DFT results

KNi2Se2 (space group I4/mmm, #139) | PBEsol+DMFT | electronic heat capacity coefficient γ 19.450 mJ/(mol K²) [experiment: Sommerfeld coefficient 44 mJ/(mol K²) (with a mass enhanced only at low temperatures, from 2 to 10 K, by heat capacity, on a powder)]
YRu2AlC (space group Cmcm, #63) | r2SCAN | energy above hull 36 meV/atom | cohesive energy 6.08 eV/atom | states at Fermi level 0.82 per eV per atom | unenhanced Sommerfeld coefficient 9.70 mJ/(mol K²) | density 7.02 g/cm³
amorphous Hf0.52Sr0.39Y0.09OxNy (N/(N+O) = 0.07) | r²SCAN+rVV10 (remark: a learned potential made the glass) | vibrational entropy at 300 K 2.80 k_B per atom | zero-point energy 59.1 meV/atom
Y8CuZn2 (space group C2/m, #12) | r2SCAN | energy above hull 53 meV/atom | cohesive energy 3.76 eV/atom | states at Fermi level 0.65 per eV per atom | unenhanced Sommerfeld coefficient 16.8 mJ/(mol K²) | density 5.08 g/cm³
BaSr7Cu4Co4O24 (space group Cm, #8) | r²SCAN+U | energy above hull 118 meV/atom | states at Fermi level 0.47 per eV per atom | unenhanced Sommerfeld coefficient 44.0 mJ/(mol K²) | density 5.93 g/cm³
Ti3Co5 (space group Im-3m, #229) | a learned potential, harmonic, at constant volume, without any electrons' part, on a structure that the potential relaxed and DFT didn't | harmonic heat capacity at 298 K by a learned potential 184.8 J/(mol K)
RuB (space group P63/mmc, #194) | PBEsol | entropy at 298.15 K 34.50 J/(mol K)
NiSn-based alloy with site fractions of 1/10 Pd on the Ni sublattice and 1/10 Zn on the Sn sublattice | r2SCAN (remark: it fails the test of stability) | volume change on forming from the elements -8.40 % | heat of formation -0.250 eV/atom | energy above competing phases 0.056 eV/atom
VPd5Au2 (space group I4/mmm, #139), (100) surface, thickness t = 3.9 Å | PBEsol+DMFT | electronic heat capacity coefficient γ 38.016 mJ/(mol K²)
Sc5RhIn4 (space group P4/mmm) | r2SCAN | energy above hull 13 meV/atom | cohesive energy 4.17 eV/atom | states at Fermi level 0.52 per eV per atom | unenhanced Sommerfeld coefficient 12.3 mJ/(mol K²) | density 6.17 g/cm³
Sc3Pd2Au (space group P4/mmm, #123), lattice fixed to that of Sc3Pd2Ni | PBEsol+DMFT | electronic heat capacity coefficient γ 10.488 mJ/(mol K²)
Rb2PtTe2 (space group Immm, #71) | r²SCAN+rVV10, harmonic, at constant volume | harmonic heat capacity at 298 K by r2SCAN 122.0 J/(mol K)
Ca3CmTi4O12 (space group Pm, #6) | r²SCAN+U | energy above hull 0.0 meV/atom | states at Fermi level 0.15 per eV per atom | unenhanced Sommerfeld coefficient 0.42 ×10⁻⁴ k_B/K per atom | density 5.48 g/cm³ | net moment 6 μB per formula unit | formation energy with spin-orbit coupling -3.454 eV/atom
La2AgAlTe5 (space group Cmc21, #36) | r²SCAN+rVV10 | vibrational entropy (50 K) 81.9 J/(mol K) | vibrational entropy (100 K) 187.2 J/(mol K) | vibrational entropy (200 K) 324.0 J/(mol K) | vibrational entropy (298 K) 408.6 J/(mol K) | vibrational entropy (600 K) 563.4 J/(mol K) | vibrational entropy (1000 K) 676.8 J/(mol K)
TiAl (space group Pmma, #51) | PBEsol+DMFT | electronic heat capacity coefficient γ 6.112 mJ/(mol K²)
Ta2Co (space group I4/mcm, #140), ε_biax = -2% in the (001) plane | PBEsol+DMFT | electronic heat capacity coefficient γ 6.351 mJ/(mol K²)
InGa3N4 (space group Cm, #8) | PBEsol | mean linear thermal expansion coefficient at 300 K 3.949 10⁻⁶/K | mean Grüneisen parameter at 300 K 0.815 | heat capacity at constant pressure at 300 K 147.44 J/(mol K) | entropy at 298.15 K 146.64 J/(mol K)
NiCu3 (space group Cmmm, #65) | r2SCAN | heat capacity at constant pressure at 300 K 96.8 J/(mol K) | specific heat at 300 K 0.389 J/(g K) | electrons part of heat capacity 1.6 J/(mol K)
CuTi6N4 (space group Cmcm, #63) | r2SCAN | energy above hull 7 meV/atom | cohesive energy 6.17 eV/atom | states at Fermi level 0.44 per eV per atom | unenhanced Sommerfeld coefficient 11.3 mJ/(mol K²) | density 5.55 g/cm³
Co3N (space group P6322), +1.5% uniaxial strain along [0001] | PBEsol+DMFT | electronic heat capacity coefficient γ 46.00 mJ/(mol K²)
Cu4AgZn5 (space group P4/mmm, #123) | r2SCAN | energy above hull 14 meV/atom | cohesive energy 2.67 eV/atom | states at Fermi level 0.25 per eV per atom | unenhanced Sommerfeld coefficient 5.8 mJ/(mol K²) | density 8.76 g/cm³
Mn5GeSi2 (space group Amm2) | r2SCAN | energy above hull 9 meV/atom | cohesive energy 3.98 eV/atom | states at Fermi level 0.33 per eV per atom | unenhanced Sommerfeld coefficient 6.32 mJ/(mol K²) | density 6.41 g/cm³
Zr5Ge3 (space group P63/mcm, #193) | r2SCAN | vibrational entropy (50 K) 16.8 J/(mol K) | vibrational entropy (100 K) 76.0 J/(mol K) | vibrational entropy (200 K) 181.6 J/(mol K) | vibrational entropy (298 K) 253.6 J/(mol K) | vibrational entropy (600 K) 388.8 J/(mol K) | vibrational entropy (1000 K) 489.6 J/(mol K)
Y3Mg3Pd2Pt (space group P-62m) | r2SCAN | energy above hull 5 meV/atom | cohesive energy 4.28 eV/atom | states at Fermi level 0.76 per eV per atom | unenhanced Sommerfeld coefficient 16.20 mJ/(mol K²) | density 6.40 g/cm³ | formation energy with spin-orbit coupling -0.785 eV/atom
ZrTe (space group P-6m2, #187) | PET-OMAD-S (machine-learned potential) | lowest optical phonon at the zone centre (negative if imaginary) 209.2 cm⁻¹ | mean linear thermal expansion coefficient at 300 K 9.069 10⁻⁶/K | mean Grüneisen parameter at 300 K 1.552 | heat capacity at constant pressure at 300 K 48.14 J/(mol K) | entropy at 298.15 K 69.38 J/(mol K)
Ti2TaC (space group P63/mmc, #194), at 20 GPa | PBEsol+DMFT | electronic heat capacity coefficient γ 8.944 mJ/(mol K²)
amorphous Si0.66Al0.34OxNy (N/(N+O) = 0.35) | r²SCAN+rVV10 (remark: a learned potential made the glass) | vibrational entropy at 300 K 1.48 k_B per atom | zero-point energy 103 meV/atom
NiPtAl2 (space group P4/mmm, #123) | PBEsol+DMFT | electronic heat capacity coefficient γ 4.288 mJ/(mol K²)
Co4Ni3Al (space group P2/m) | PBEsol+DMFT | electronic heat capacity coefficient γ 103.92 mJ/(mol K²)
La2Ni4ZnTl3 (space group P-4m2, #115) | PBEsol+DMFT | electronic heat capacity coefficient γ 24.69 mJ/(mol K²)
NaTi5Se8 (space group C2/m, #12) | r2SCAN | energy above hull 16 meV/atom | cohesive energy 4.55 eV/atom | states at Fermi level 0.32 per eV per atom | unenhanced Sommerfeld coefficient 10.8 mJ/(mol K²) | density 4.95 g/cm³
Sc2ZrRu2 (space group Cmmm, #65) | r2SCAN | energy above hull 76 meV/atom | cohesive energy 5.79 eV/atom | states at Fermi level 0.46 per eV per atom | unenhanced Sommerfeld coefficient 5.35 mJ/(mol K²) | density 6.45 g/cm³